formula	unit cell volume (measured)
CeSiOs (P4/nmm, Z = 2, diffraction)	120.1 Å³, or 20.02 Å³ per atom
PH10C2N2ClO2 (P21, Z = 2, 150 K, diffraction)	316.8 Å³, or 8.80 Å³ per atom
KMgF3 (perovskite, Pm-3m, Z = 1, pseudocubic one-formula cell)	62.71 Å³, or 12.54 Å³ per atom
KCON4H (P21/c, Z = 4, 298 K, diffraction)	423.7 Å³, or 13.24 Å³ per atom
IrSn (NiAs type, P63/mmc, 4 atoms per cell, 298 K)	76.68 Å³, or 19.17 Å³ per atom
Pr3Rh4Sn13 (Pr3Rh4Sn13 type, primitive cubic, Pm-3n, Z = 2, powder X-ray diffraction)	910.7 Å³, or 22.77 Å³ per atom
K2S (C1, Fm-3m, 12 atoms per cell)	404.1 Å³, or 33.67 Å³ per atom
AgIn5Se8 (P-42m, Z = 1, polycrystal, powder X-ray diffraction)	390.3 Å³, or 27.88 Å³ per atom
Na2In2SiS6 (Cc, Z = 4, 293 K, diffraction)	1075 Å³, or 24.43 Å³ per atom
NaBr (rocksalt, Fm-3m, Z = 4)	209.2 Å³, or 26.15 Å³ per atom
MnTe2 (cP12, Pa-3, 12 atoms per cell)	334.3 Å³, or 27.85 Å³ per atom
Be (hcp, P63/mmc, 2 atoms per cell, 298 K)	16.02 Å³, or 8.01 Å³ per atom
SrMoO4 (I41/a, 24 atoms per cell, diffraction)	350.1 Å³, or 14.59 Å³ per atom
Zn2Mo3O8 (P63mc, Z = 2, single crystal, single-crystal X-ray diffraction)	286.8 Å³, or 11.03 Å³ per atom
Tl2HgSiTe4 (I-42m, Z = 2, powder, X-ray diffraction)	495.9 Å³, or 30.99 Å³ per atom
BaRuO3 (6H perovskite, P63/mmc, Z = 6)	397.1 Å³, or 13.24 Å³ per atom
CuBi2O4 (P4/ncc, Z = 4, 2 K, diffraction)	418.7 Å³, or 14.96 Å³ per atom
SmF3 (tysonite type, P-3c1, 24 atoms per cell, powder, Guinier X-ray diffraction)	298.1 Å³, or 12.42 Å³ per atom
LuBi2IO4 (P4/mmm, Z = 1, powder X-ray diffraction)	143.1 Å³, or 17.89 Å³ per atom
La3SbI3 (I4132, Z = 8, diffraction)	2087 Å³, or 37.27 Å³ per atom
BaYSi4N7 (P63mc, 26 atoms per cell, diffraction)	307.8 Å³, or 11.84 Å³ per atom
GdFe4Al8 (ThMn12 type, I4/mmm, 26 atoms per cell, X-ray diffraction)	383.6 Å³, or 14.75 Å³ per atom
Fe2RuGe (alloy, disordered inverse Heusler (XA, Hg2CuTi type), F-43m, Z = 4, 300 K, powder XRD)	202.4 Å³, or 12.65 Å³ per atom
Cd(OH)2 (CdI2 type, P-3m1, 5 atoms per cell)	48.98 Å³, or 9.80 Å³ per atom
MgAl2O4 (Fd-3m, Z = 8)	529.5 Å³, or 9.45 Å³ per atom
NbBe2 (MgCu2 type, Fd-3m, Z = 8)	279.1 Å³, or 11.63 Å³ per atom
Sr3P6N8O6 (P-3, 23 atoms per cell, 293 K, diffraction)	277.9 Å³, or 12.08 Å³ per atom
TbAs (NaCl type, Fm-3m, Z = 4)	197.5 Å³, or 24.69 Å³ per atom
Ta3Co3C (eta (filled Ti2Ni type), Fd-3m, 112 atoms per cell)	1568 Å³, or 14.00 Å³ per atom
Pt2Si (C22, P-62m, 9 atoms per cell)	132.8 Å³, or 14.76 Å³ per atom
GaF3 (VF3 type, R-3c, hexagonal axes, Z = 6)	280.8 Å³, or 11.70 Å³ per atom
LiSrCrF6 (P-31c, Z = 2, powder X-ray diffraction)	239.3 Å³, or 13.30 Å³ per atom